Calculated properties

[r²SCAN+U] Li3MnFeO6 (space group C2): average volume per atom = 9.0 Å3/atom
[rev-vdW-DF2] Hf2GaSb3 (space group P-4m2): average volume per atom = 22.1 Å3/atom
[r2SCAN] InGaAl2P4 (space group P3m1): average volume per atom = 21.7 Å3/atom
[r2SCAN] W8Pt (space group I4/mmm): average volume per atom = 16.0 Å3/atom
[r²SCAN+rVV10] K5AuP2 (space group P63/mmc): average volume per atom = 31.6 Å3/atom; vs measured: volume = 32.18 Å³/atom (diffraction)
[r²SCAN+rVV10] GdTbO2Br2 (space group P4mm): average volume per atom = 20.2 Å3/atom
[r2SCAN] NiCuZn4 (space group C2/m): average volume per atom = 12.6 Å3/atom
[r2SCAN] KSrCoH6 (space group F-43m): average volume per atom = 11.9 Å3/atom
[r2SCAN] LaPdSi3 (space group I4mm): average volume per atom = 18.4 Å3/atom
[HSE06] CuZn3Te4 (space group P-43m): average volume per atom = 28.0 Å3/atom
[r2SCAN] AgGe2As3 (space group Cc): average volume per atom = 23.9 Å3/atom
[LDA] Zr3Al3C5 (space group P63/mmc): average volume per atom = 11.8 Å3/atom